## BH8C2N (P-1, 24 atoms per cell, 103 K, diffraction)
Lab-measured results
cell volume V: 196.8 Å³